Crystal	Symmetry	System	Theory	Remark	Result	lab value
monoclinic Ba2Ga4Al	P21/m	-	r2SCAN	-	colour CIELAB (L*) 82; colour CIELAB (a*) -1; colour CIELAB (b*) -1; colour CIELAB (C*) 1	-
monoclinic CuMgCdInSe4	Pc	(230) facet	r²SCAN+rVV10	-	surface energy 0.54 J/m²	-
monoclinic Y8CuZn2	C2/m	-	r2SCAN	-	resistivity times mean free path along worst axis 74.7 ×10⁻¹⁶ Ω m²; spin polarisation of current -8 %	-
tetragonal MnRh2Ga3	P4/mmm	-	r2SCAN	-	largest spin moment within a sphere 3.23 μB	-
wurtzite zinc oxide	P63mc	-	PBEsol	-	volume 11.8 Å³ per atom	volume 11.80 Å³/atom (diffraction)
CuAu3	Pm-3m	-	r2SCAN	-	vibrational free energy (50 K) 16 meV/atom; vibrational free energy (100 K) 8 meV/atom; vibrational free energy (200 K) -23 meV/atom; vibrational free energy (298 K) -66 meV/atom; vibrational free energy (600 K) -242 meV/atom; vibrational free energy (1000 K) -537 meV/atom	-
hexagonal Y2ScZn6	P6/mmm	-	r2SCAN	-	colour CIELAB (L*) 77; colour CIELAB (a*) 3; colour CIELAB (b*) 19; colour CIELAB (C*) 19	-
rhombohedral Sr3TbRhO6	R-3c	at 300 K	r2SCAN	-	lattice thermal conductivity (a) 4.2 W/(m K); lattice thermal conductivity (b) 4.2 W/(m K); lattice thermal conductivity (c) 7.4 W/(m K)	-
tetragonal Sr2PdH4	I4/mmm	-	PBEsol	-	lowest optical phonon at the zone centre (negative if imaginary) 93.02 cm⁻¹	-
rhombohedral SrPt12B6	R-3m	-	r2SCAN	-	states at the Fermi level 0.30 per eV per atom	-
tetragonal Cs2KCd2Br7	I4/mmm	-	r²SCAN+rVV10	-	field gradient Vzz (Cs) -1.48 ×10²¹ V/m²; field gradient's asymmetry (Cs) 0.00; quadrupole coupling size (Cs) 0.123 MHz; highest NQR line (Cs) 0.026 MHz; field gradient Vzz (K) 0.174 ×10²¹ V/m²; field gradient's asymmetry (K) 0.00	-
tetragonal K2TeAt4	I4/mmm	-	r²SCAN+rVV10	-	electrons per atom (filled shells, At 6p) 5.4; band centre from the valence band top (filled shells, At 6p) -1.76 eV	-
monoclinic Li2SnGeSe3S	Cm	-	PBE0	-	calculated band gap 2.91 eV	-
monoclinic protactinium oxytribromide	C2/m	-	r²SCAN+rVV10	-	electrons per atom (filled shells, Pa 6d) 1.8; band centre from the valence band top (filled shells, Pa 6d) -3.00 eV; electrons per atom (filled shells, Pa 5f) 1.5; band centre from the valence band top (filled shells, Pa 5f) -1.72 eV; electrons per atom (filled shells, O 2p) 4.5; band centre from the valence band top (filled shells, O 2p) -3.75 eV	-
film of HfSe2(0001) on Ag3PS4(010)	-	-	r²SCAN+rVV10	-	work of separation 0.28 J/m²; shortest distance across 3.38 Å; interface dipole -0.27 eV	-
ThOTe	P4/nmm	-	B3LYP	it relaxed far from the starting structure	energy of formation -2.94 eV per atom	-
orthorhombic Gd4GeO8	Pnma	-	r2SCAN	-	field gradient Vzz (Ge) 3.19 ×10²¹ V/m²; field gradient's asymmetry (Ge) 0.20; quadrupole coupling size (Ge) 15.1 MHz; highest NQR line (Ge) 2.51 MHz	-
tetragonal zinc orthotitanate	P4322	interstitial hydrogen (H_i)	r²SCAN with HSE06 band edges	-	transition level above valence band (+1/0) 3.57 eV; transition level below conduction band (+1/0) 0.59 eV	-
orthorhombic BaIrBi2	Cmcm	-	r²SCAN+rVV10	-	energy of formation -0.52 eV per atom	-
rhombohedral NaSbSe2	R-3m	-0.75% biaxial strain in the (11-20) plane	Hartree-Fock	-	volume 27.5 Å³ per atom	-
orthorhombic ordered K0.25Na0.75Br	Cmmm	-	r²SCAN+rVV10	-	volume 28.0 Å³ per atom	-
Rb5AuSb2	R-3m	-	r²SCAN+rVV10	-	calculated band gap 1.25 eV	-
tetragonal Li4RhH4	I4/m	-	r2SCAN	-	elastic constant (C16) -19.0 GPa	-
rhombohedral YAl3Ge3	R-3	-	r2SCAN	-	electrons per atom (filled shells, Y 4d) 1.9; band centre from the Fermi level (filled shells, Y 4d) -3.10 eV; electrons per atom (filled shells, Al 3p) 1.8; band centre from the Fermi level (filled shells, Al 3p) -4.77 eV; electrons per atom (filled shells, Ge 4s) 1.3; band centre from the Fermi level (filled shells, Ge 4s) -8.88 eV	-
Ba4Pd3Ag	Pmm2	-	r2SCAN	-	energy of formation -0.50 eV per atom	-
CuCdF6	R-3	-	r2SCAN	-	magnetisation 0.11 T; spin polarisation at Fermi level 100 %	-
HfZrRuPtSb2	Pmm2	-	r²SCAN with the gap of HSE06, with independent particles	-	film's extinction coefficient k at 365 nm 2.89; film's refractive index n at 365 nm 4.27	-
film of NbP(001) on MoSi2(001)	-	-	r²SCAN+rVV10	-	shortest distance across 2.56 Å	-
Cs2TeI6	Fm-3m	-	PBEsol	-	calculated band gap 1.15 eV	optical gap 1.52 eV (optical)
rhombohedral B8AsP	R3m	(11-20) facet	r²SCAN+rVV10	-	surface ionization energy 5.41 eV	-
Ca5ZnO6	C2/m	F on O's site, site 8j at 0.24 0.34 0.75	r²SCAN with HSE06 band edges	-	unpaired electrons (charge +1) 0.00; unpaired electrons (charge 0) 1; unpaired electrons (charge -1) 0.00	-
orthorhombic Ca3Ga5	Cmcm	-	HSE06 + spin-orbit coupling	-	undoped conductivity over relaxation time (c, 300 K) 130 ×10¹⁸ per Ω m s; undoped conductivity over relaxation time (c, 600 K) 130 ×10¹⁸ per Ω m s; undoped conductivity over relaxation time (c, 900 K) 130 ×10¹⁸ per Ω m s	-